DFT results

Crystal	Symmetry	System	Method	Remark	Result	measured
wurtzite BP	P63mc	at 16 GPa	GFN1-xTB (tight binding)	-	cell volume per atom 11 A^3/atom	BP (F-43m) at ambient pressure: volume 11.68 Å³/atom (diffraction)
O₂RbTl	R3̄m	-	PBE0@PBE	-	calculated direct band gap 2.878 eV	-
N₂SiZn	P3m1	pressure: 1.5 GPa	DFT (PBEsol)	-	electron effective mass m* 0.24 mₑ	-
half-Heusler PtSbY	-	pressure: 1 GPa	DFT (PBEsol)	-	lowest Γ-point phonon frequency excluding acoustic modes (imaginary reported as negative) 135.2 cm⁻¹; Tr(κL)/3 at room temperature 5.786 W/m-K; isotopically pure lattice thermal conductivity κ_pure at room temperature, averaged over x, y and z 5.811 W/m-K	-
Si: the Si(001) surface with 1 B, 4 P and 1 H added, structure 621654	-	-	PBEsol	-	energy change from the start -0.80 eV	-
BBaLaO₄	P6̄m2	-	HSE06, on the structure from r2SCAN	-	HSE06 electronic dielectric constant 3.29	-
B2 AlCo	-	-	PET-OMat-S (machine-learned potential)	-	ΔEf -0.6 eV per atom	formation enthalpy -108 kJ/mol
Cl₆LuY	P6̄	-	r2SCAN+rVV10	-	calculated band gap 4.4 eV	-
FGaO₄S	P1	-	r2SCAN+rVV10	-	ρ_calc 3.62 g/cc; energy relative to competing phases 39 meV atom⁻¹; E_coh 4.51 eV per atom	-
Nb₂O₁₀TiU	Fddd	-	DFT (r2SCAN)	-	ΔEf -3.1 eV per atom	-
S₃Zr	P2₁/m	-	r2SCAN+rVV10	-	barrier height for layer gliding 3.13 meV/Å²; interlayer sliding barrier (at the harder gap if there are two) 3.13 meV/Å²	-
KP₂Pt₂	C2/m	-	DFT (r2SCAN)	-	cell volume per atom 22 A^3/atom	-
FeNiSi₂	P2₁	(101) face, spin-restricted	DFT (r2SCAN)	-	electron work function 5.2 eV	-
Sm(OH)F₂·H₂O	Amm2	-	vdW-DF-cx	4f levels left out	calculated Eg (direct) 5.39 eV	-
BeCuZr	P6₃/mmc	-	DFT (r2SCAN)	-	maximum atomic magnetic moment μ_max 0.20 μB; Js 0.14 T; absolute spin polarisation at the Fermi level 10 %; energy of the lowest non-ferromagnetic order relative to the ferromagnetic state 14 meV per magnetic atom	-
AlBN2	R3m	-	DFT (PBEsol)	-	c33 672.9 GPa; c44 120.4 GPa; ν_VRH 0.264; HV (empirical estimate) 21.34 GPa; longitudinal acoustic velocity (polycrystalline average) 11.51 km/s; polycrystalline shear wave velocity 6.514 km/s	-
BaInLaTe₃	C2/m	-	hybrid DFT (HSE06)	-	cell volume per atom 39 A^3/atom	-
LuO₂Rb	R3̄m	-	DFT (r2SCAN)	-	ρ_calc 7.42 g/cc; energy relative to competing phases -107 meV atom⁻¹	density 7.6 g/cm³
O₆Pb₂ScTa	Amm2	neutral oxygen vacancy defect (VO) (next to 2 Sc), 30-atom supercell	DFT (PBEsol)	-	average outward displacement of the defect's nearest neighbors 0.086 Å; maximum host-atom displacement 0.165 Å	-
Na3As	P63/mmc	-	DFT (r2SCAN)	-	ΔEf -0.6 eV per atom	formation enthalpy -217.7 kJ/mol
CrGeMnO₆	Amm2	-	r2SCAN+U	-	cell volume per atom 9 A^3/atom	-
B₂Pt₆TmYb	P4mm	-	DFT (PBE)	4f moments left out	maximum atomic magnetic moment μ_max 0.24 μB; Js 0.02 T; absolute spin polarisation at the Fermi level 53 %; energy of the lowest non-ferromagnetic order relative to the ferromagnetic state 0.0 meV per magnetic atom	-
palmierite-type Ba₃Nb₂O₈	-	-	DFT (PBE)	-	ρ_calc 5.18 g/cc; energy relative to competing phases -7 meV atom⁻¹; E_coh 6.35 eV per atom	-
L12 Ni₃Si	-	uniaxial strain ∥ [110]: -2.4%, transverse dimensions constant	GFN1-xTB (tight binding)	-	total energy per atom referenced to zero strain 1.564 meV atom⁻¹; uniaxial normal stress (compression negative) -2.309 GPa	-